| compound | space group | case | theory | remark | result | experimental value |
|---|---|---|---|---|---|---|
| lanthanum nickel manganese oxide | P-1, triclinic | - | PBE0 | - | calculated E_gap 3.28 eV | La2NiMnO6 (P21/c): band gap 1.4 eV |
| Li5TlO4 | P42/nmc | interstitial H | r2SCAN with HSE06 band edges | further charges may be stable | no. of unpaired e⁻ (charge +1) 0.00; no. of unpaired e⁻ (charge 0) 1 | - |
| TiRu3Be8 | P3m1 | - | DFT (r2SCAN) | - | reflectance at 450 nm 58 %; reflectance at 550 nm 59 %; reflectance at 633 nm 59 %; reflectance at 650 nm 58 % | - |
| CoZr2 | I4/mmm, tetragonal | - | SOGGA | doubtful: it includes the strain energy of another functional's geometry | formation enthalpy -0.15 eV atom⁻¹ | CoZr2 (I4/mcm): formation enthalpy -79.3 kJ/mol (by direct synthesis calorimetry) |
| CoK2FrO2 | I4/mmm, tetragonal | - | DFT (r2SCAN) | - | volume per atom 22.9 Å3/atom | - |
| AlNiAg2F7 weberite | - | - | r2SCAN+U shifted to the HSE06 gap | - | long-wavelength refractive index 1.56; high-frequency relative permittivity 2.43; refractive index at 589 nm 1.57; long-wavelength refractive-index anisotropy 0.003; refractive-index anisotropy at 589 nm 0.003; Abbe no. 65 | - |
| PtAu | Pmmn, orthorhombic | - | AM05 | - | volume per atom 15.9 Å3/atom | - |
| Pd3In | Pm-3m | -1.5% biaxial strain in the (111) plane | DFT (r2SCAN) | - | volume per atom 15.7 Å3/atom | - |
| Sr2Pt6SiAs | R-3m | - | DFT (r2SCAN) | - | worst-axis resistivity scaling figure of merit ρ0 × λ 46.7 ×10⁻¹⁶ Ω m² | - |
| PtNi2Sc8 | C2/m, monoclinic | - | DFT (r2SCAN) | - | nearest-neighbour Sc–Ni distance 2.50 Å; nearest-neighbour Sc–Pt distance 2.78 Å | - |
| AgCu4Pd3 | I4/mmm, tetragonal | - | DFT (r2SCAN) | - | Bader partial charge averaged over Pd sites -0.29 e; Bader partial charge averaged over Cu sites 0.22 e; Bader partial charge averaged over Ag sites -0.02 e | - |
| SnAg2CaSe4 | I222, orthorhombic | - | r2SCAN+rVV10 and r2SCAN | - | effective LO phonon energy ħω_LO 17 meV | - |
| CsPu3O9 | P-1 | - | r2SCAN+U | - | depth of the opposite-spin VBM below the overall VBM 0.66 eV; opposite-spin conduction band edge above the CBM 0.74 eV | - |
| Cu3Au-type Pd3Mn | - | - | DFT (r2SCAN) | - | nearest-neighbour Mn–Pd distance 2.76 Å | - |
| beryllium diphosphide | C2/c, monoclinic | (11-1) surface plane | the study of adsorption in HSE06 (starting from r2SCAN's structures) | - | Ead of O using HSE06 -0.25 eV; Ead of S using HSE06 -0.02 eV; oxygen adsorption energy minus sulfur adsorption energy with the HSE06 hybrid functional -0.22 eV | - |
| Al2CuAgTe4 | I-4, tetragonal | substitutional Mg impurity at the Al site, Wyckoff 2d, x = 0, y = 0.5, z = 0.75, most favourable chemical potentials for this defect | r2SCAN+rVV10 with HSE06 band edges | - | energy of defect formation with the Fermi level at the gap centre -0.17 eV | - |